Calculated properties

Q: What does r2SCAN+rVV10 give for InAlPAs [P3m1, #156] (ε_biax = +1.5% in the (0001) plane, all other strains zero)?
A: The calculated band gap is 1.56 eV.

Task: estimate the HSE03 result for anatase TiO2.
Answer: calculated band gap 3.37 eV
In the lab, it shows a band gap of 3.23 eV (anatase).

Task: estimate the r2SCAN+rVV10 result for L12 LaTl3 [Pm-3m, #221].
Answer: calculated band gap 0.00 eV
Experimentally, it has a band gap of 0 eV (AuCu3 type, a metal, no gap).

Task: estimate the GGA-PBEsol result for matlockite PbFCl.
Answer: calculated band gap 3.34 eV
In experiments on it, the band gap is 5.2 eV (single crystal, reflection spectroscopy).

Task: estimate the HSE result for Tl2Te3 [Immm, #71].
Answer: calculated band gap 0.05 eV
In the lab, Tl2Te3 (C2/c) shows a band gap of 0.7 eV.

Q: What does r²SCAN give for K2NaAlF6 [Fm-3m, #225]?
A: The calculated band gap is 8.19 eV.

Q: What does rSCAN give for cubic Mg2Si (uniaxial strain ∥ [111]: -2.4%)?
A: The calculated band gap is 0.25 eV.
In the lab, unstrained Mg2Si (antifluorite, Fm-3m) shows a band gap of 0.77 eV (0 K).

Q: What does r²SCAN give for SrIrIn5 [P4/mmm]?
A: The calculated band gap is 0.00 eV.